Computed values

DFT-r2SCAN gives Rb4KCu3F12 (space group I4/mmm) an energy offset ΔE to the next same-spin valence band of 0.00 eV.
DFT-r2SCAN predicts that Mg3Ag4Ga2 (space group C2/m) has a wavelength of the reflectance dip of 650 nm and a reflectivity at the dip of 66 %.
r2SCAN+rVV10 gives Tl2GeOS2 (space group No. 2) a computed smallest direct gap including spin–orbit coupling (SOC) of 2.31 eV.
DFT-r2SCAN predicts that the (010) surface of Ti3CN2 (space group Immm) (ending in Ti3CN2 over Ti3CN2) has a shift of the outer N atoms toward the vacuum, relative to the slab midplane of 0.02 Å, a shift of the outer Ti atoms toward the vacuum, relative to the slab midplane of -0.10 Å and a shift of the outer C atoms toward the vacuum, relative to the slab midplane of 0.06 Å.
r2SCAN+rVV10 gives Ag2EuBaAs2 (space group No. 164) a Eu magnetic moment of 6.86 Bohr magnetons.
DFT-r2SCAN predicts that Zn8Pd24RhY6Ba6 (space group No. 160) has a bulk modulus of 85 GPa.
r2SCAN+rVV10 gives Si0.93O0.07 glass (ρ = 2.329 g/cm³) (remark: a learned potential made the glass) a glass-limit thermal conductivity at 300 K from Cahill's formula of 1.0 W/(m·K), a Cahill–Pohl κ_min(T → ∞) of 1.3 W/(m·K), a longitudinal sound velocity v_l of 7.60 km/s and a transverse sound velocity of 4.43 km/s.
DFT-PBEsol gives HfTiMoNi (space group P4mm) a lowest q = 0 optical phonon frequency ν_opt (minus sign if imaginary) of 95.73 cm-1, a phonon-limited basal-plane resistivity at 300 K of 24.16 micro-ohm cm, a phonon-limited resistivity along the c axis at 300 K of 31.05 micro-ohm cm, a λ_ep of 0.490 and an electron mean free path at 300 K of 4.420 nm.
DFT-r2SCAN gives VTaSi2As2 (space group No. 99) ((110) biaxial strain, ε = +1.2%) an average DOS within approximately ±0.2 eV of the Fermi level of 0.230 states/eV per atom, an E_strained − E_unstrained of 5.199 meV/atom and a mean in-plane normal stress in the tension-positive convention of 4.475 GPa.
DFT-r2SCAN gives KTe3O6F (space group R-3) (at 300 K) a median phonon group velocity (heat-carrying modes, minimum-κ direction) of 1.2 km/s and a median phonon lifetime (heat-carrying modes, minimum-κ direction) of 6.5 ps.
HSE06 with spin–orbit coupling gives CdZn4Te5 (space group P3m1) an intrinsic thermopower at 900 K with a scattering rate proportional to the density of states of -794 μV/K.
PET-OMat-S (machine-learned potential) gives MnTiCaP2 (space group No. 119) (remark: doubtful: it relaxed to a cell whose proportions differ from the given one's by over 8%) a lowest q = 0 optical phonon frequency ν_opt (minus sign if imaginary) of 139.5 cm-1.
r2SCAN+rVV10 gives amorphous Zr51Si49 oxynitride with 33% N (remark: a learned potential made the glass) a glass-limit thermal conductivity at 300 K from Cahill's formula of 1.2 W/(m·K), a Cahill–Pohl κ_min(T → ∞) of 1.4 W/(m·K), a longitudinal sound velocity v_l of 6.54 km/s and a transverse sound velocity of 3.49 km/s.
DFT-r2SCAN gives Au4Rb7Br (space group No. 8) a ρλ along the worst axis of 171 ×10⁻¹⁶ Ω m².
r2SCAN+U gives Mn4CuO8 (space group No. 12) an average partial charge on copper by Bader partitioning of 1.25 e, an average partial charge on manganese by Bader partitioning of 1.91 e and an average partial charge on oxygen by Bader partitioning of -1.11 e.
r2SCAN+rVV10 with HSE06 band edges predicts that Sr2TiO4(001) with a Pd(001) overlayer has an n-type Schottky barrier of 1.29 eV.
r2SCAN with spin–orbit coupling predicts that Ni7Pt3 (space group C2/m) has a magnetocrystalline anisotropy coefficient of 3.24 MJ/m³, an anisotropy energy E_ani of 0.35 meV per magnetic atom, a magnetocrystalline anisotropy field μ₀H_A of 12 T, a dimensionless magnetic hardness (κ) of 3.00, an upper bound on (BH)_max of 90 kJ/m³ and a μ₀M_spin of 0.67 T.
DFT-r2SCAN gives InMg2SbN4 (space group No. 31) a constant-volume specific heat capacity at 298 K of 0.427 J g⁻¹ K⁻¹.
r2SCAN with spin–orbit coupling predicts that electrons in Cs3IO5 (space group Cmcm) has a Seebeck coefficient at 300 K and a carrier concentration of 1e+18 cm⁻³ of -433 μV/K, a Seebeck coefficient at 300 K and a carrier concentration of 1e+19 cm⁻³ of -240 μV/K, a Seebeck coefficient at 300 K and a carrier concentration of 1e+20 cm⁻³ of -85 μV/K and a Seebeck coefficient at 300 K and a carrier concentration of 1e+21 cm⁻³ of -28 μV/K.
DFT-r2SCAN gives Al3Cr (space group No. 221) an imaginary dielectric function ε_2 (interband only) at 0.5 eV of 25, an imaginary dielectric function ε_2 (interband only) at 0.75 eV of 34, an imaginary dielectric function ε_2 (interband only) at 1 eV of 33, an imaginary dielectric function ε_2 (interband only) at 1.25 eV of 29, an imaginary dielectric function ε_2 (interband only) at 1.5 eV of 25 and an imaginary dielectric function ε_2 (interband only) at 2 eV of 27.
r2SCAN+U+rVV10 gives Sr2FeO3Br (space group P4/nmm) an E_form of -2.58 eV per atom.
r2SCAN+rVV10 predicts that hafnium aluminum oxynitride glass (Hf0.65Al0.35O0.73N0.73) (remark: a learned potential made the glass) has a glass-limit thermal conductivity at 300 K from Cahill's formula of 1.0 W/(m·K), a Cahill–Pohl κ_min(T → ∞) of 1.2 W/(m·K), a longitudinal sound velocity v_l of 5.39 km/s and a transverse sound velocity of 2.86 km/s.
r2SCAN+rVV10 predicts that TiBiS2 (space group No. 156) has a free-carrier plasma energy without interband screening of 4.79 eV, a lowest of the three principal unscreened plasma energies of 3.92 eV, an energy of the lowest-lying plasmon of 7.89 eV, a LSPR quality factor −ε′/ε″ (λ = 633 nm) of 0.17, a solar absorptance of an opaque sample of 44 % and a luminous transmittance of a 10 nm thick film of 39 %.
DFT-r2SCAN predicts that Cu5Pd4Ti (space group No. 2) has a reflectivity (450 nm) of 63 %, a reflectivity (550 nm) of 69 %, a reflectivity (633 nm) of 66 % and a reflectivity (650 nm) of 65 %.
DFT-r2SCAN predicts that MnSn2 (manganese distannide) (space group No. 140) has an atomic volume of 21.2 Å³/atom. Measurements on it find a volume of 20.13 Å³/atom (diffraction).
DFT-HSE06 predicts that interstitial N in amorphous ZrO2 (remark: this method missed its lab check; a learned potential made the glass) has a std. dev. over sites, vertical level vs. VBM, 0 → +1 of 0.37 eV, a std. dev. over sites, vertical level vs. VBM, 0 → -1 of 0.36 eV, a std. dev. over sites, vertical level vs. VBM, -1 → 0 of 0.39 eV, a std. dev. over sites, vertical level vs. VBM, -2 → -1 of 0.25 eV, a std. dev. over sites, vertical level vs. VBM, -2 → -3 of 0.20 eV and a std. dev. over sites, vertical level vs. VBM, -3 → -2 of 0.27 eV.
PBE0 predicts that MgSnPb2Se4 (space group No. 6) has a computed direct band gap of 2.559 eV.
r2SCAN+rVV10 gives Ga2S3 (gallium(III) sulfide) (space group No. 109) (for T = 300 K) a lattice thermal conductivity along the a axis of 5.7 W/(m·K), a κ_ph ∥ b of 5.7 W/(m·K) and a κ_lat (c axis) of 4.7 W/(m·K).
DFT-r2SCAN gives Ag2LiPt9 (space group No. 164) an average DOS within approximately ±0.4 eV of the Fermi level of 0.733 states/eV per atom.
DFT-HSE06 gives LuLa7Si8O28 (space group No. 1) (remark: doubtful: it includes the strain energy of another functional's geometry) an E_mix (ref. Lu2Si2O7 and La2Si2O7, both P43212) of 9.359 meV/atom.
DFT-r2SCAN predicts that PtIr2La6 (space group No. 162) has an average partial charge on lanthanum by Bader partitioning of 1.09 e, an average partial charge on iridium by Bader partitioning of -2.19 e and an average partial charge on platinum by Bader partitioning of -2.14 e.
DFT-r2SCAN gives V2Nb2EuO11 (space group No. 166) a spontaneous magnetization of 0.34 T and a spin polarization at E_F of 76 %.